{"formula": "SrMgAu2Sn", "sg": "I-4m2", "xc": "r2SCAN meta-GGA", "magnitude of C_Q(Mg) [MHz]": 2.10, "highest ν_NQR(Mg) [MHz]": 0.629}
{"formula": "WS1.273Te0.727", "sg": "R3m, No. 160", "case": "disordered solid solution", "xc": "r2SCAN+rVV10", "formation energy per atom [eV atom⁻¹]": -0.58}
{"formula": "Te2SO7", "sg": "Pmn2_1, No. 31", "xc": "r2SCAN and r2SCAN+rVV10", "ε(0)": 18.2}
{"formula": "chervetite (lead(II) pyrovanadate)", "xc": "r2SCAN meta-GGA", "effective mass of electrons [m0]": 5.30}
{"formula": "ordered NbW0.5Mo0.5O4", "sg": "Cmmm, No. 65", "xc": "r2SCAN meta-GGA", "B_0 [GPa]": 244}
{"formula": "ordered Mg0.75Hg0.25O", "sg": "Cmmm, No. 65", "case": "O monovacancy (V_O), lattice site 4h, frac. coords 0.22 0 0.5, host decomposition products as atomic reservoirs", "xc": "r2SCAN with HSE06 band edges", "remark": "further charges may be stable", "E_f(q = +2, E_F = E_VBM) [eV]": -0.59, "E_f(q = +1, E_F = E_VBM) [eV]": 0.59, "E_f(q = 0, E_F = E_VBM) [eV]": 1.77}
{"formula": "NiO(100) covered by PtGe2(010)", "xc": "r2SCAN+rVV10", "d_min (film–substrate) [Å]": 1.97, "interfacial dipole [eV]": 1.31}
{"formula": "Cu2Te2O5Br2", "sg": "P-4", "case": "at 600 K", "xc": "r2SCAN meta-GGA", "third-order force as a percentage of the second-order force for classical thermal displacements": 25, "Γ_4ph as a percentage of Γ_total for heat-carrying phonons": 19, "coherences' conductivity κ_C as a percentage of total lattice thermal conductivity": 53}
{"formula": "thortveitite (scandium pyrosilicate)", "sg": "C2/m, No. 12", "xc": "r2SCAN+SOC", "theoretical E_g^dir [eV]": 5.130}
{"formula": "Y5Sb4S", "sg": "I4/m, No. 87", "xc": "r2SCAN+rVV10", "stiffness matrix element C16 [GPa]": 19.8}
{"formula": "GdLa6Se8", "sg": "Fm-3m, No. 225", "case": "(001) biaxial strain, ε = -1.2%", "xc": "r2SCAN meta-GGA", "atomic volume [A^3/atom]": 29.3}
{"formula": "ordered Ge0.25Si0.75", "sg": "P-4m2, No. 115", "case": "(101) surface, terminated by 2 Si over GeSi", "xc": "r2SCAN meta-GGA", "WF [eV]": 4.78}
{"formula": "FeLaF6", "sg": "Fm-3m, No. 225", "case": "(110) biaxial strain, ε = -1.6%", "xc": "DFT (PBEsol)", "remark": "without LO-TO splitting", "highest Γ-point phonon frequency [cm⁻¹]": 612}
{"formula": "Y8C3O", "sg": "R-3m, No. 166", "xc": "r2SCAN+rVV10", "G [GPa]": 41.0, "elastic modulus [GPa]": 104, "negative ratio of transverse to axial strain": 0.27, "density [g/cm³]": 4.80, "hydrostatic bulk modulus [GPa]": 73.8, "universal anisotropy index A^U": 1.5}
{"formula": "manganese diboride", "sg": "P6/mmm, No. 191", "case": "+1.2% strain applied along the [0001] axis", "xc": "r2SCAN meta-GGA", "density of states within about 0.4 eV of the Fermi energy [states/eV per atom]": 0.148, "max. atomic spin moment m_s [μB]": 3.039, "orbital part of the moment on the most strongly magnetic element [μB]": 0.005, "energy relative to the unstrained structure [meV atom⁻¹]": 1.058, "uniaxial normal stress (compression negative) [GPa]": 3.420, "measured": "unstrained MnB2 (P6/mmm): ordered moment = 2.6 μB (powder, for Mn, neutron diffraction)"}
{"formula": "Hf3Au2N2", "sg": "P3m1", "xc": "r2SCAN meta-GGA", "formation energy per atom [eV atom⁻¹]": -1.10}